| Compound | Space group | System | Theory | Compression modulus [GPa] | experimental value |
|---|---|---|---|---|---|
| Mn$_5$O$_8$ | #12 | - | r²SCAN | 161 | - |
| Ti$_4$Fe | #87 | - | PET-OMat-S (machine-learned potential) | 123 | - |
| KLiO$_2$ | #11 | - | r²SCAN | 46 | - |
| NbZn$_2$Ga | #123 | - | r²SCAN | 140 | - |
| SrMnOSe | #11 | - | r²SCAN | 42 | - |
| NbMnPd$_6$ | #123 | under 10 GPa | HSE | 227 | - |
| Zr$_2$CuSi | #11 | - | r²SCAN | 138 | - |
| ScZrSn | #129 | - | r²SCAN | 84 | - |
| diarsenic trioxide (As$_2$O$_3$) | #4 | - | r²SCAN+rVV10 | 20 | As2O3 (P21/c): bulk modulus 15.4 GPa (fitted together with its high-pressure forms, by compression) |
| Hf$_3$TiSe$_8$ | #1 | - | GGA-PBEsol | 53 | - |
| Al3PS3 | Pmn21 | - | r²SCAN+rVV10 | 48 | - |
| Ni$_3$IrSb$_8$ | #10 | - | r²SCAN | 102 | - |
| TaRhSi | #62 | - | r²SCAN | 256 | - |
| YZrP$_2$ | #166 | - | r²SCAN | 115 | - |
| SrFeGa$_3$ | #221 | - | r²SCAN | 66 | - |
| Zn$_3$CrN$_4$ | #31 | - | r²SCAN | 169 | - |
| TaIr3Si2 | P4/mmm | - | MACE-MPA-0 (machine-learned potential) | 316 | - |
| Cr2GaC | P63/mmc | - | LAK | 136 | bulk modulus 188 GPa (MAX phase) |
| Cr$_3$W$_3$Os$_2$S$_8$ | #1 | - | r²SCAN | 146 | - |
| Rb$_2$PbZnF$_6$ | #225 | - | PET-MAD-S 1.6 (machine-learned potential) | 59 | - |
| δ′-strontium metasilicate | - | - | r²SCAN | 86 | SrSiO3 (Pm-3m): bulk modulus 211 GPa (diamond-anvil cell P-V data) |
| Sr$_4$As$_3$ | #55 | - | r²SCAN+rVV10 | 39 | - |
| In$_4$Ta$_2$O$_{11}$ | #2 | - | SevenNet-0 (machine-learned potential) | 98 | - |
| Pb2ZrMoO6 | C2 | - | r²SCAN+U | 126 | - |